First-principles data

1. samarium copper sulfide SmCuS2 (space group P21/c): r²SCAN closest Cu–S contact distance 2.31 angstrom, closest Sm–S contact distance 2.80 angstrom
2. Lu2YBiO6 (space group R3): r²SCAN lowest optical phonon frequency at Γ (imaginary shown as negative) 102.0 cm^-1, average electronic part of the relative permittivity 4.591, isotropically averaged refractive index n(λ → ∞) 2.143, signed birefringence (nε − nω) -0.054
3. BiCr2TiO8 (space group Cmmm): r²SCAN+U atomic volume 10.9 Å³/atom
4. RbAg2SbS4 (space group P3221): AM05 atomic volume 26.5 Å³/atom [experiment: volume 26.49 Å³/atom (diffraction)]